Calculated properties

| Compound | Symmetry | Case | Method | Remark | Result | observed |
|---|---|---|---|---|---|---|
| AlB2-type MnB₂ | - | Zn-for-Mn substitution (ZnMn), 1 in 8 | PBEsol | - | density of states within about 0.4 eV of the Fermi level 0.303 states/eV per atom; spin polarisation near the Fermi level 12.46 %; net spin moment of the cell 3.857 μB; largest spin moment on one atom 2.412 μB | - |
| Pd4Al3Ga3 | Pc | - | PBEsol | - | density of states within about 0.4 eV of the Fermi level 0.255 states/eV per atom; energy relative to the P2/c order 5.321 meV/atom | - |
| Zr2V2C3N | C2/m | - | PBEsol | - | density of states within about 0.4 eV of the Fermi level 0.423 states/eV per atom | - |
| In₃SbSeS | Cmcm | - | PBEsol | - | density of states within about 0.4 eV of the Fermi level 0.319 states/eV per atom; highest zone-centre vibration of the computed cell 225.4 cm⁻¹ | - |
| Ti₂In₅ | P4/mbm | - | PBEsol | - | density of states within about 0.4 eV of the Fermi level 0.661 states/eV per atom | - |
| AgCu₈In₃ | R3m | - | PBEsol | - | density of states within about 0.4 eV of the Fermi level 0.369 states/eV per atom | - |
| CoCu₄Al₇ | Cmm2 | at 16 GPa | SCAN | - | density of states within about 0.4 eV of the Fermi level 0.351 states/eV per atom | - |
| TiSi | Fm3̄m | - | LDA | - | density of states within about 0.4 eV of the Fermi level 0.353 states/eV per atom; highest zone-centre vibration of the computed cell 416.6 cm⁻¹ | - |
| β-Mn-type Mo₃Al₂C | - | Cd-for-Mo substitution (CdMo), 1 in 12 | HSE06 | - | density of states within about 0.4 eV of the Fermi level 0.430 states/eV per atom | - |
| Hf₅Te₄ | I4/m | Y-for-Hf substitution (YHf) (12-fold site), 20% Y | HSE06 | - | density of states within about 0.4 eV of the Fermi level 0.556 states/eV per atom | - |
| Ti₄N₃ | Cmmm | Mo-for-Ti substitution (MoTi) (5-fold site), 1 in 16 | PBEsol | - | density of states within about 0.4 eV of the Fermi level 0.483 states/eV per atom | - |
| Ta₅WC₆ | C2/m | - | mBEEF | - | density of states within about 0.4 eV of the Fermi level 0.350 states/eV per atom | - |
| RuCo₂Cu | P4/mmm | Ag-for-Cu substitution (AgCu), 1 in 8 | r²SCAN | - | density of states within about 0.4 eV of the Fermi level 0.571 states/eV per atom; spin polarisation near the Fermi level -23.69 %; net spin moment of the cell 45.11 μB; largest spin moment on one atom 2.051 μB | - |
| HfVTa₄Nb₄ | P1̄ | - | LDA | - | density of states within about 0.4 eV of the Fermi level 1.407 states/eV per atom | - |
| Hf₂TiNi₄Ge₄ | Immm | -0.8% uniaxial strain along [010] | PBEsol | - | density of states within about 0.4 eV of the Fermi level 0.448 states/eV per atom; energy relative to the unstrained cell 0.633 meV/atom; uniaxial stress, positive in tension -1.636 GPa | - |
| Re₃P₄ | P1̄ | neutral P vacancy defect (VP) (next to 5 Re), 35-atom cell | PBEsol | - | density of states within about 0.4 eV of the Fermi level 0.448 states/eV per atom | - |
| LaPt₃Al₂ | P6/mmm | - | r²SCAN | - | density of states within about 0.4 eV of the Fermi level 0.404 states/eV per atom | - |
| LaPd₂Sb₂ | Cmme | Ca-for-La substitution (CaLa), 1 in 6 | r²SCAN | - | density of states within about 0.4 eV of the Fermi level 0.396 states/eV per atom | - |
| Na₂Fe₂OSe₂ | I4/mmm | spins 90° spiral | BLYP | - | density of states within about 0.4 eV of the Fermi level 0.477 states/eV per atom; largest spin moment on one atom 3.450 μB; energy relative to the parallel start -3.630 meV per Fe atom | Na2Fe2OSe2 (I4/mmm): ordered moment = 3 μB (powder, for Fe, 57Fe Mössbauer hyperfine field extrapolated to 0 K) |
| Sr₆AlInO₂ | Fm3̄m | - | vdW-DF-cx | - | density of states within about 0.4 eV of the Fermi level 0.684 states/eV per atom; shear modulus (Hill average) 25.30 GPa; Young's modulus (Hill average) 63.41 GPa; highest zone-centre vibration of the computed cell 307.2 cm⁻¹; energy of mixing from Sr3InO and Sr3AlO in the Pm-3m structure 0.164 meV/atom; Poisson's ratio (Hill average) 0.253 | - |
| CuAuSn | I4/mmm | Li-for-Cu substitution (LiCu), 1 in 10 | HISS | - | density of states within about 0.4 eV of the Fermi level 0.230 states/eV per atom | - |
| Sc2MnAgC | P4/mmm | neutral Ag vacancy, 30-atom cell | WC | not the ground state | density of states within about 0.4 eV of the Fermi level 0.836 states/eV per atom; spin polarisation near the Fermi level -27.39 %; net spin moment of the cell 13.39 μB; largest spin moment on one atom 2.703 μB | - |
| SrCa₃Mg₄ | P4/mmm | Zr-for-Ca substitution (ZrCa) (site 1 of 3), 8.33% Zr | MGGAC | - | density of states within about 0.4 eV of the Fermi level 0.730 states/eV per atom | - |
| HfZr₅Rh₄Cu₂ | I4mm | +3% biaxial strain in the (110) plane | LDA | - | density of states within about 0.4 eV of the Fermi level 0.912 states/eV per atom | - |
| Sr₃Rh₇Cu₂ | C2/m | - | r²SCAN | - | density of states within about 0.4 eV of the Fermi level 1.031 states/eV per atom | - |
| Ba₄Sn₃Ge₉ | Cm | - | HSE06 | - | density of states within about 0.4 eV of the Fermi level 0.348 states/eV per atom | - |
| Sr₄NiPtCu₂P₄ | Imm2 | - | SCAN | doubtful | density of states within about 0.4 eV of the Fermi level 0.308 states/eV per atom | - |
| Ta3NbPd8 | C2/m | - | PBEsol | - | density of states within about 0.4 eV of the Fermi level 0.601 states/eV per atom | - |
| body-centered cubic Ag | - | - | MN12-L | - | density of states within about 0.4 eV of the Fermi level 0.297 states/eV per atom | - |
| CsCl-type LaIn | Pm-3m | - | PBEsol | - | density of states within about 0.4 eV of the Fermi level 0.741 states/eV per atom; shear modulus (Hill average) 21.26 GPa; Young's modulus (Hill average) 56.44 GPa; elastic constant C11 64.66 GPa; elastic constant C12 49.42 GPa; elastic constant C44 40.96 GPa | - |
| Ag7Al | P-1 | neutral Ag vacancy (site 4 of 4), 24-atom cell | r2SCAN+rVV10 | - | density of states within about 0.4 eV of the Fermi level 0.270 states/eV per atom | - |
| Ti₂SiAs₃ | P4̄m2 | - | HSE12s | - | density of states within about 0.4 eV of the Fermi level 0.266 states/eV per atom | - |